Simulation summary

tetragonal S4 Si1 Zn2 (space group I4̄2m, tetragonal) was studied in r2SCAN+rVV10, where its net spin moment equals 0.00 μB per atom.

trigonal Al1 N2 Sc1 (space group P3m1, trigonal) (biaxially strained by +0.8% in the (0001) plane) was studied in SevenNet-l3i5 (machine-learned potential), where its lowest ω_opt(Γ) (< 0 if imaginary) equals 195.8 1/cm.

orthorhombic F7 Rb1 Y2 (space group Cmmm, orthorhombic) was studied in r²SCAN, where its formation enthalpy equals -4.19 eV/atom.

a hexagonal Au1 Cu1(112̄0) slab (space group P6̄m2, hexagonal) (5.7-Å-thick slab) was studied in r²SCAN, where its density of states within about 0.2 eV of the Fermi energy equals 0.336 states/eV per atom.

Within TPSS, magnesite (magnesium carbonate) (+1% biaxial strain parallel to (0001), zero out-of-plane strain) is found to have a hole effective mass (harmonic mean over directions) of 3.408 m_0, a total energy per atom referenced to zero strain of 1.445 meV/atom and an average in-plane stress (tensile positive) of 3.056 GPa.

Within r²SCAN, a cubic O1 Sc3 Zn1(110) slab (space group Pm3̄m, cubic) is found to have a work function Φ of 2.79 eV.

The (010) surface of Pd3B (space group Pnma) was studied in r²SCAN, where its work function Φ equals 4.30 eV.

tetragonal hafnium(II) hydride was studied in PET-OMAD-S (machine-learned potential), where its Voigt–Reuss–Hill shear modulus equals 30.72 GPa, its VRH Young's modulus equals 86.44 GPa, its single-crystal elastic constant C11 equals 216.2 GPa, its single-crystal elastic constant C12 equals 135.6 GPa, its single-crystal elastic constant C13 equals 133.5 GPa and its single-crystal elastic constant C33 equals 169.9 GPa.

Within r²SCAN, orthorhombic Al7 Pt4 Y3 (space group Immm, orthorhombic) is found to have a calculated density of 7.95 g/cm^3, a cohesion energy of 5.33 eV/atom and a DOS at EF of 0.361 per eV per atom.

Within r²SCAN, monoclinic Na2 S2 Se1 Sn1 (space group Cc, monoclinic) is found to have a calculated density of 3.28 g/cm^3, an E_hull (compound itself excluded from the hull) of 59 meV/atom and a cohesion energy of 3.25 eV/atom.

Within r²SCAN, NbVCo2Sn2 (space group P63/mmc) is found to have a net spin moment of 0.00 μB per atom.

Within r2SCANh, tetragonal Al1 Na1 Si1 (space group P4/nmm, tetragonal) is found to have a V/N of 20.6 A^3/atom. In experiments on Al1 Na1 Si1 (P4/nmm), the volume is 21.03 Å³/atom (diffraction).

Within r2SCAN+U, cubic Mn1 O6 Sr2 Zr1 (space group Fm3̄m, cubic) is found to have a formation enthalpy of -3.12 eV/atom.

MgPbSnSe3 (space group P3m1) was studied in BLYP, where its hole effective mass (harmonic mean over directions) equals 0.199 m_0.

cubic As1 Fe7 (space group Im3̄m, cubic) (double counting: fixed, kelvin: 1200) was studied in PBEsol+DMFT at 1200 K with a fixed double counting, where its percentage of magnetic-ion-derived states at the poorer edge of the DMFT gap Eg, reported as 0 if Eg is zero or set by a wide band equals 0.0 %.

Within r2SCAN+rVV10, orthorhombic Na1 Po3 Sr1 (space group Cmcm, orthorhombic) is found to have a calculated density of 7.02 g/cm^3, an E_hull (compound itself excluded from the hull) of 91 meV/atom, a cohesion energy of 3.00 eV/atom and a DOS at EF of 0.15 per eV per atom.

tetragonal strontium metatantalate (SrTa₂O₆) (space group P4/mmm, tetragonal) was studied in r2SCAN+U, where its formation enthalpy equals -3.37 eV/atom.

Al2O3 (space group Pbcn) was studied in GGA-PBEsol, where its calculated density equals 4.04 g/cm^3. Experimentally, Al2O3 (corundum, R-3c) has a density of 3.99 g/cm³ (ruby).

Within r2SCAN+rVV10, hexagonal Au5 Ba1 (space group P6/mmm, hexagonal) is found to have a highest zone-centre vibrational wavenumber excluding the longitudinal-optical (LO) shift of 166 1/cm, a frequency of the lowest-lying optical mode of 52 1/cm and a frequency ω for in-phase motion of barium and its periodic copies of 82 1/cm.

germanium (Ge) (at a pressure of 6 GPa) was studied in PET-OMAD-S (machine-learned potential), where its aggregate compressional wave velocity VP equals 5.050 km/s, its shear sound speed (polycrystalline) equals 2.662 km/s and its Debye temperature from elastic constants equals 320.8 K. Experimentally, Ge (Fd-3m) at ambient pressure has a longitudinal speed of sound of 5400 m/s (low frequency). Experimentally, Ge (cubic, Fd-3m) at ambient pressure has a transverse speed of sound of 3.207 km/s (0 K). Experimentally, Ge (diamond, Fd-3m) at ambient pressure has a Debye temperature of 370 K.

Within r²SCAN, tetragonal C1 Ni1 Th1 (space group P4₂/mmc, tetragonal) is found to have a calculated bandgap of 0.00 eV.

monoclinic As2 Mg1 O6 (space group C2/m, monoclinic) was studied in GGA-PBEsol, where its formation enthalpy equals -1.53 eV/atom.

beta-platinic oxide was studied in r2SCAN+rVV10, where its V/N equals 10.6 A^3/atom.

Within r²SCAN, monoclinic Al2 Ge1 O5 (space group C2/c, monoclinic) is found to have a bulk modulus B of 236 GPa.

SrCuGe (space group P-6m2) was studied in r²SCAN, where its V/N equals 23.3 A^3/atom.

Within r²SCAN, TaFe2 (space group Fd-3m) is found to have a largest atom-resolved magnetic moment of 2.39 Bohr magnetons, a saturation magnetization of 1.20 T, a modulus of the electron spin polarization P(EF) of 41 % and an E(lowest non-FM order) − E(FM) of 35 meV per magnetic atom.

trigonal Br6 In1 Na2 Sc1 (space group P3̄, trigonal) was studied in HSE, where its calculated direct band gap equals 3.55 eV.

Gd3BO6 (space group Cmc21) was studied in GGA-PBE, where its largest atom-resolved magnetic moment equals 6.77 Bohr magnetons, its saturation magnetization equals 0.00 T and its E(lowest non-FM order) − E(FM) equals -7 meV per magnetic atom.

Within r²SCAN, Ni3TeO6-type Mn₂ScSbO₆ is found to have a calculated density of 5.36 g/cm^3, an E_hull (compound itself excluded from the hull) of 55 meV/atom and a cohesion energy of 5.32 eV/atom.

monoclinic F2 O1 Pt1 (space group C2/m, monoclinic) was studied in r2SCAN+D4, where its formation enthalpy equals -1.05 eV/atom.

monoclinic O6 Si2 Sn1 (space group C2/c, monoclinic) (biaxially strained by +0.5% in the (100) plane) was studied in GGA-PBE, where its calculated smallest valence-to-conduction band gap at the same k-point equals 3.368 eV.

tetragonal Au1 S2 Tl1 (space group I4̄2d, tetragonal) was studied in r²SCAN, where its net spin moment equals 0.00 μB per atom.